DFT results

Within DFT-r2SCAN, HfPdSb (Pnma, no. 62) is found to have an energy above hull (E_hull) of 117 meV/atom, a cohesive energy Ec of 4.96 eV per atom, a total DOS at the Fermi energy of 0.33 per eV per atom, a bare linear specific-heat coefficient γb of 2.31 mJ/(mol K²), a mass per unit volume of 11.64 g/cc and a formation enthalpy with spin-orbit coupling of -0.617 eV per atom.
Within r²SCAN+rVV10, SrAg2InSe4 (I-42m) is found to have an energy above hull (E_hull) of 28 meV/atom, a cohesive energy Ec of 3.57 eV per atom, a total DOS at the Fermi energy of 0.24 per eV per atom, a bare linear specific-heat coefficient γb of 4.56 mJ/(mol K²) and a mass per unit volume of 5.97 g/cc.
MoOI2 (C2/m) was studied in r²SCAN+U+rVV10, where its energy above hull (E_hull) equals 163 meV/atom, its total DOS at the Fermi energy equals 0.12 per eV per atom, its bare linear specific-heat coefficient γb equals 1.16 mJ/(mol K²), its mass per unit volume equals 5.63 g/cc and its formation enthalpy with spin-orbit coupling equals -0.850 eV per atom.
Within DFT-r2SCAN, Ca2CuNi3Si4 (P-4m2, no. 115) is found to have an energy above hull (E_hull) of 29 meV/atom, a cohesive energy Ec of 4.64 eV per atom, a total DOS at the Fermi energy of 0.46 per eV per atom, a bare linear specific-heat coefficient γb of 10.8 mJ/(mol K²) and a mass per unit volume of 4.74 g/cc.
CLaNbSi2V (P4/mmm, no. 123) (1 + 1 superlattice) was studied in PBEsol+DMFT, where its Sommerfeld coefficient equals 11.736 mJ/(mol K²).
danburite (B2CaO8Si2) was studied in DFT-r2SCAN, where its vibrational contribution to the entropy at 50 K equals 5 J/(mol K), its vibrational contribution to the entropy at 100 K equals 29 J/(mol K), its vibrational contribution to the entropy at 200 K equals 92 J/(mol K), its vibrational contribution to the entropy at 298 K equals 155 J/(mol K), its vibrational contribution to the entropy at 600 K equals 315 J/(mol K) and its vibrational contribution to the entropy at 1000 K equals 460 J/(mol K). In the lab, it shows a standard entropy of 155.3 J/(mol K) (298.15 K, evaluated compilation).
Mg5Pd2 (P6_3/mmc, no. 194) was studied in DFT-r2SCAN, where its energy above hull (E_hull) equals 0.0 meV/atom, its cohesive energy Ec equals 2.86 eV per atom, its total DOS at the Fermi energy equals 0.38 per eV per atom, its bare linear specific-heat coefficient γb equals 6.23 mJ/(mol K²) and its mass per unit volume equals 4.20 g/cc.
L12 Ir3U was studied in DFT-r2SCAN, where its energy above hull (E_hull) equals 0.0 meV/atom, its cohesive energy Ec equals 7.38 eV per atom, its total DOS at the Fermi energy equals 0.97 per eV per atom, its bare linear specific-heat coefficient γb equals 9.12 mJ/(mol K²), its mass per unit volume equals 20.68 g/cc and its formation enthalpy with spin-orbit coupling equals -0.732 eV per atom. When it is measured, the Sommerfeld coefficient is 19.52 mJ/(mol K²) (AuCu3 type, polycrystal, low-temperature specific heat).
Within DFT-r2SCAN, Sc8CuIn3 (P63mc) is found to have an energy above hull (E_hull) of 9 meV/atom, a cohesive energy Ec of 4.01 eV per atom, a total DOS at the Fermi energy of 0.74 per eV per atom, a bare linear specific-heat coefficient γb of 20.9 mJ/(mol K²) and a mass per unit volume of 4.78 g/cc.
Within DFT-r2SCAN, Zr6SnTe (Pm-3) is found to have an energy above hull (E_hull) of 92 meV/atom, a cohesive energy Ec of 5.37 eV per atom, a total DOS at the Fermi energy of 1.13 per eV per atom, a bare linear specific-heat coefficient γb of 21.20 mJ/(mol K²), a mass per unit volume of 7.44 g/cc and a formation enthalpy with spin-orbit coupling of -0.405 eV per atom.
Within DFT-PBEsol, Ba2O6SSr (Fm-3m, no. 225) is found to have a lowest optical-branch frequency at the BZ center (negative for an imaginary mode) of 113.6 cm^-1, an average high-frequency dielectric constant of 4.194, a coefficient of linear expansion at room temperature averaged over the three principal axes of 10.66 ×10⁻⁶ K⁻¹, a Grüneisen parameter at room temperature of 1.718, an isobaric heat capacity Cp at room temperature of 193.9 J/(mol K) and a standard entropy at 298.15 K of 214.5 J/(mol K).
non-crystalline NiZrN (atomic ratio Ni:Zr:N = 54:19:27) was studied in DFT-r2SCAN (remark: a learned potential made the glass; the alloy has partly unmixed), where its S_vib(300 K) equals 3.13 k_B per atom and its zero-point energy equals 49.6 meV/atom.
Sc12FeIn3 (Cmmm) was studied in DFT-r2SCAN, where its energy above hull (E_hull) equals 67 meV/atom, its cohesive energy Ec equals 4.00 eV per atom, its total DOS at the Fermi energy equals 0.67 per eV per atom, its bare linear specific-heat coefficient γb equals 25.4 mJ/(mol K²) and its mass per unit volume equals 4.32 g/cc.
Within DFT-r2SCAN, Ba2F7Y (P2_1/c, no. 14) is found to have a constant-volume heat capacity (Cv, 50 K) of 56 J/(mol K), a constant-volume heat capacity (Cv, 100 K) of 129 J/(mol K), a constant-volume heat capacity (Cv, 200 K) of 200 J/(mol K), a constant-volume heat capacity (Cv, 298 K) of 225 J/(mol K), a constant-volume heat capacity (Cv, 600 K) of 243 J/(mol K) and a constant-volume heat capacity (Cv, 1000 K) of 247 J/(mol K).
BaMg8Sr3 (P3m1, no. 156) was studied in DFT-r2SCAN, where its energy above hull (E_hull) equals 4 meV/atom, its cohesive energy Ec equals 1.86 eV per atom, its total DOS at the Fermi energy equals 0.73 per eV per atom, its bare linear specific-heat coefficient γb equals 20.8 mJ/(mol K²) and its mass per unit volume equals 2.57 g/cc.
Within DFT-r2SCAN, lanthanum orthoantimonate (LaSbO4) (C2/c, no. 15) is found to have a constant-volume heat capacity (Cv, 50 K) of 18.6 J/(mol K), a constant-volume heat capacity (Cv, 100 K) of 49.2 J/(mol K), a constant-volume heat capacity (Cv, 200 K) of 93.0 J/(mol K), a constant-volume heat capacity (Cv, 298 K) of 115.8 J/(mol K), a constant-volume heat capacity (Cv, 600 K) of 139.2 J/(mol K) and a constant-volume heat capacity (Cv, 1000 K) of 145.8 J/(mol K).
Within DFT-r2SCAN, Pd13Zn3 (Amm2, no. 38) is found to have an energy above hull (E_hull) of 15 meV/atom, a cohesive energy Ec of 3.87 eV per atom, a total DOS at the Fermi energy of 0.94 per eV per atom, a bare linear specific-heat coefficient γb of 35.4 mJ/(mol K²) and a mass per unit volume of 11.21 g/cc.
Within r²SCAN+rVV10, non-crystalline Ta18Al14.8O67.2 (remark: a learned potential made the glass) is found to have a S_vib(300 K) of 2.12 k_B per atom and a zero-point energy of 79.3 meV/atom.
AgAl5Cu2NiRu (Cm, no. 8) was studied in PBEsol+DMFT, where its Sommerfeld coefficient equals 9.44 mJ/(mol K²).
Cu7In3 with Pd substituted for 8 of the 28 Cu atoms was studied in DFT-r2SCAN (remark: it fails the test of stability), where its volume change on formation from the elements equals -8.91 %, its enthalpy of formation from the elements equals -0.2093 eV/atom and its energy relative to the lowest-energy decomposition products equals 0.0713 eV/atom.
CaMn2O6Sn (R3, no. 146) was studied in r²SCAN+U, where its vibrational contribution to the entropy at 50 K equals 8 J/(mol K), its vibrational contribution to the entropy at 100 K equals 37 J/(mol K), its vibrational contribution to the entropy at 200 K equals 113 J/(mol K), its vibrational contribution to the entropy at 298 K equals 182 J/(mol K), its vibrational contribution to the entropy at 600 K equals 334 J/(mol K) and its vibrational contribution to the entropy at 1000 K equals 456 J/(mol K).
Fe2InTh2 (Cmmm, no. 65) (double counting: fixed, bands: r2scan, kelvin: 600) was studied in r²SCAN+DMFT at 600 K with a fixed double counting, where its percentage of magnetic-ion-derived states at the poorer edge of the DMFT gap Eg, reported as 0 if Eg is zero or set by a wide band equals 0.00 % and its electronic heat capacity coefficient by DMFT equals 33.5 mJ/(mol K²).
Within DFT-r2SCAN, CPbTm3 (Pm-3m, no. 221) (remark: 4f levels left out) is found to have an energy above hull (E_hull) of 0.0 meV/atom, a total DOS at the Fermi energy of 0.43 per eV per atom, a bare linear specific-heat coefficient γb of 5.05 mJ/(mol K²), a mass per unit volume of 10.88 g/cc and a formation enthalpy with spin-orbit coupling of -0.739 eV per atom.
B4BaFe4 (P4_2/n, no. 86) was studied in DFT-r2SCAN, where its energy above hull (E_hull) equals 259 meV/atom, its cohesive energy Ec equals 5.08 eV per atom, its total DOS at the Fermi energy equals 0.24 per eV per atom, its bare linear specific-heat coefficient γb equals 5.13 mJ/(mol K²) and its mass per unit volume equals 6.37 g/cc.